When V3Al2C2N3 [R3m] (-3% biaxial strain in the (10-10) plane) is calculated with TASK, the density of states within about 0.2 eV of the Fermi energy is 0.344 states/eV per atom.

We ran r2SCAN on La12RuIr6 [R-3, no. 148] and found that its plasma frequency is 1.83 eV, its Fermi-surface rms average of vF is 2.75 ×10⁵ m/s, its product of resistivity and mean free path is 43.0 ×10⁻¹⁶ Ω m², its min. plasma freq. is 1.75 eV, its highest plasma frequency ωp in any direction is 1.99 eV and its ρλ product along the best axis is 35.8 ×10⁻¹⁶ Ω m².

We ran r2SCAN and HSE06 on SrRhTeO6 [P312, no. 149] and found that its C11 is 221 GPa, its C12 is 112 GPa, its C13 is 57.6 GPa, its C33 is 109 GPa, its C44 is 38.7 GPa and its C15 is -16.6 GPa.

When wolframite NiWO4 is calculated with HSE06, the calculated minimum direct band gap is 4.19 eV. In the lab, NiWO4 (P2/c) shows a smallest direct gap of 3.0 eV (nanostructure, UV-Vis-NIR absorbance).

When KI4Br [P-1, no. 2] is calculated with r2SCAN+rVV10, the shortest I–I bond length is 2.80 Å, the dNN(I–Br) is 2.84 Å and the dNN(K–Br) is 3.24 Å.

When NaLiRaSnSe4 [I-4, no. 82] (+3.6% [001] uniaxial strain, lateral dimensions fixed) is calculated with r2SCAN (remark: without LO-TO splitting), the top zone-centre optical mode is 303 cm^-1.

When NpOBr2 [Cm, no. 8] is calculated with r2SCAN+rVV10, the Np spin moment magnitude (with SOC) is 2.39 μ_B.

When RbBCl4 [P-421c, no. 114] is calculated with r2SCAN with spin–orbit coupling, the valence-band spin splitting is 17 meV, the VB spin-splitting coefficient α is 0.10 eV Å and the conduction-band spin splitting Δc is 0.00 meV.

When Ag vacancy in TlAgTe [Pnma] is calculated with r2SCAN+rVV10 with HSE06 band edges, the trap level Et − Ev (0/-) is 0.01 eV and the trap depth Ec − Et (0/-) is 1.08 eV.

We ran dielectric-dependent PBE0 on a-La0.9Sc0.1O1.5 on a GaN substrate (remark: a learned potential made the glass) and found that its calculated dielectric film band gap (Eg) is 4.991 eV.

When HgTl2PbCl4 [C2/m] (-1% biaxial strain in the (100) plane) is calculated with PBEsol (remark: without LO-TO splitting), the top zone-centre optical mode is 199 cm^-1.

We ran LC-ωPBE on pyrochlore AgSbO3 (r2SCAN-optimized structure) and found that its calculated band gap Eg is 7.6 eV. Experiment gives it a band gap of 2.3 eV (powder, spectroscopic ellipsometry).